Simulation summary

BaGaSb [P3m1]
functional: r2SCAN+rVV10
electron mass (in the ab plane): 0.19 m_e
electron mass (along c): 0.72 m_e

ZnTeO4 [P2/c], under an applied pressure of 4 GPa
functional: HSE06
theoretical smallest direct gap: 3.329 eV

ScCoRhSn [F-43m]
functional: r2SCAN+SOC
orbital moments (spins along c, Co): 0.050 μB
orbital moments (spins along a, Co): 0.052 μB
orbital moments (spins along a, Rh): 0.004 μB

Ca3Pt2In3 [P-62m]
functional: PBEsol
formation energy: -0.66 eV/atom

Cs3CdBr5 [I4/mcm], electron transport
functional: HSE06+SOC
Seebeck coefficient at 300 K (doping 1e+18 per cm³): -391 μV/K
Seebeck coefficient at 300 K (doping 1e+19 per cm³): -202 μV/K
Seebeck coefficient at 300 K (doping 1e+20 per cm³): -63 μV/K

NaNi2(SeO4)2(OH)·H2O [Cm]
functional: r2SCAN+U
electrons per atom (filled shells, Ni 3d): 8.2
band centre from the valence band top (filled shells, Ni 3d): -2.30 eV
electrons per atom (filled shells, H 1s): 0.3
band centre from the valence band top (filled shells, H 1s): -7.04 eV
electrons per atom (filled shells, Se 4p): 1.4
band centre from the valence band top (filled shells, Se 4p): -5.96 eV

RuVO2F6 [Amm2]
functional: PBEsol with ACBN0's U's
theoretical band gap by ACBN0: 0.97 eV

TiO [I4/mmm]
functional: r2SCAN+U
remark: the magnetic order is undecided
largest atomic moment: 1.21 μB
magnetisation: 0.00 T

Heusler Ru2TaAl(100) surface
functional: r2SCAN
work function: 3.48 eV

inverse spinel magnesium indate [P4122], electron transport
functional: HSE06+SOC
highest power factor over relaxation time (600 K): 5.8 ×10¹⁰ W/(m K² s)
highest power factor over relaxation time (900 K): 11 ×10¹⁰ W/(m K² s)

Pt2PdB [Cmcm], (100) surface, 5.1 Å film
functional: r2SCAN
work function: 5.07 eV

FeCo(110)/MoP(0001) interface
functional: r2SCAN+rVV10
work of separation: 4.92 J/m²
shortest distance across: 2.42 Å
contact potential: 0.792 eV

C3H10BaNO9P3 [P-1]
functional: r2SCAN+rVV10
quadrupole coupling size (N): 0.977 MHz
highest NQR line (N): 0.772 MHz

VRh2Pt [Ama2]
functional: r2SCAN+SOC
remark: doubtful: it includes the strain energy of another functional's geometry
formation energy: -0.46 eV/atom

Mg(0001)/monolayer Sb2Te3
functional: r2SCAN+rVV10 with HSE06 band edges
remark: this method failed a lab check: a barrier's change between two contacts, against spectra
electron barrier: -0.417 eV
hole barrier: 1.151 eV

neodymium hexaboride (NdB6) [Pm-3m]
functional: PBE
formation energy: -0.47 eV/atom
measured: formation enthalpy -327 kJ/mol, or -0.484 eV per atom (at 298 K)